Simulation summary

crystal; symmetry; case; method; volume [Å³ per atom]; measured
monoclinic MoSe2Te2Zr; No. 10; -; r2SCAN+rVV10; 25.7; -
triclinic AgIn3Se3Te2; No. 1; -; r2SCAN+rVV10; 30.4; -
orthorhombic Mg2PbSe4Sn; No. 25; -; MACE-MPA-0 (machine-learned potential); 25.2; -
orthorhombic O4SnZr; No. 65; -; DFT (LDA); 12.1; -
monoclinic S8TiWZr2; No. 12; -; DFT (r2SCAN); 21.2; -
Sr2PtCu3; Pmm2; -; DFT (r2SCAN); 22.2; -
orthorhombic AsK2Li4Sb; No. 25; +2.25% biaxial strain in the (001) plane; DFT-PBEsol; 25.6; -
monoclinic O2Sc2Te; No. 15; -; DFT (r2SCAN); 17.0; -
monoclinic SbAs (antimony arsenide); No. 12; -; r2SCAN+rVV10; 27.3; SbAs (R-3m): volume 25.35 Å³/atom (diffraction)
Li2UCl6; P-31m; -; r2SCAN+U; 23.7; -
monoclinic BrO4WY; No. 12; -; DFT (r2SCAN); 17.9; -
Ge3Pb3C2; Pmm2; -; DFT (r2SCAN); 21.6; -
orthorhombic Ga2SnTi3; No. 65; -; DFT (r2SCAN); 16.7; -
orthorhombic GaNOSn; No. 29; -; r2SCAN+rVV10; 15.6; -
In2Ga2STe3; P3m1; +3% biaxial strain in the (0001) plane; HSE06+D3(BJ); 30.2; -
tetragonal CdSe4SnZn; No. 82; -1% biaxial strain in the (001) plane; DFT-PBEsol; 26.1; -
orthorhombic GaIn3PdPt; No. 67; 1 + 1 superlattice; DFT (r2SCAN); 20.9; -
tetragonal CoNb5Si2; No. 115; -; DFT-PBEsol; 15.3; -
tetragonal InRhZn2; No. 139; -; DFT (r2SCAN); 15.4; -
orthorhombic N3Sc2Ta; No. 62; -; DFT (r2SCAN); 10.9; -
hexagonal Se2Te2VW; No. 187; -; rVV10; 23.8; -
Hf2Zr2Co4ZnCd; C2; -; DFT-PBEsol; 15.7; -
tetragonal AlCu3S4; No. 121; -; DFT (r2SCAN); 17.9; -
ZnCo2S4; Fd-3m; -; r2SCAN+rVV10; 15.6; -